Formula	Space group	Case	Functional	Remark	Result	expt.
ordered Cs$_{0.5}$K$_{0.5}$I	#123	-	PBEsol	-	volume 50.5 Å³ per atom	-
Li$_{2}$CdGeS$_{4}$	#31	-	r²SCAN+rVV10	-	formation energy -1.00 eV per atom	-
layered hexagonal scandium nitride	-	-	PBEsol	-	bulk modulus 172 GPa	ScN (Fm-3m): bulk modulus = 221 GPa (powder, synchrotron XRD in a diamond anvil cell to 53.9 GPa)
SrYAsS	#160	-	HSE06	-	calculated least direct gap 1.77 eV	-
alpha-quartz silica	-	-	PBEsol	-	volume 12.9 Å³ per atom	volume = 12.56 Å³/atom (diffraction)
TiSi$_{2}$C$_{3}$	#156	(0001)-plane biaxial strain: +0.75%	PBEsol	-	volume 11.3 Å³ per atom	-
sodium rhenium nitride (NaReN$_{2}$)	#187	-	r²SCAN	-	density 9.39 g/cm³; cohesive energy 5.03 eV/atom	-
ordered Ge$_{0.75}$Si$_{0.25}$	#166	neutral missing silicon atom, calculated in a cell of 72 atoms	PBE	-	calculated gap between filled and empty levels 0.000 eV	-
B1 calcium selenide	-	(001)-plane biaxial strain: +1%	PBE	-	volume 26.9 Å³ per atom	-
sodium strontium antimonide (NaSrSb)	#189	-	PBEsol	doubtful	mean electronic relative permittivity 9.776; mean lattice thermal conductivity at 300 K 2.314 W/(m K); lattice thermal conductivity across the c axis at 300 K 2.091 W/(m K); lattice thermal conductivity along the c axis at 300 K 2.760 W/(m K); mean lattice thermal conductivity at 300 K with a single isotope of each element 2.323 W/(m K); long-wavelength refractive index (mean over directions) 3.127	-
TiP-type zirconium monoarsenide	-	16 GPa	r²SCAN	-	volume 18.5 Å³ per atom	ZrAs (P63/mmc) at ambient pressure: volume = 20.16 Å³/atom (diffraction)
holmium silver selenide (HoAgSe$_{2}$)	#109	-	HSE06	4f levels left out	calculated band gap 1.42 eV	-
trigonal CsZn2Cl5	No. 157	-	r²SCAN+rVV10	-	lowest optical vibration at Γ 46 cm⁻¹; highest vibration at Γ, with the longitudinal shift 369 cm⁻¹	-
chromium vanadium fluoride (CrVF$_{5}$)	#15	-	r²SCAN+U+rVV10	-	spin polarisation of a current along its best direction 0.0 %; largest altermagnetic splitting 0.00 eV; mean altermagnetic splitting 0.000 eV; lead of the best altermagnetic order over the best other -8.2 meV per magnetic atom	-
yttrium aluminum silicide (YAl$_{2}$Si$_{2}$)	#164	-	r²SCAN	-	density 3.31 g/cm³; energy above competing phases -14 meV/atom; cohesive energy 4.55 eV/atom; states at Fermi level 0.31 per eV per atom	-
BCl$_{2}$(OCH$_{2}$CF$_{3}$) at a process temperature of 150 °C	-	-	B3LYP-D3(BJ) energies with OrbMol vibrations in transition-state theory	-	log10 of the selectivity for oxide -6.49	-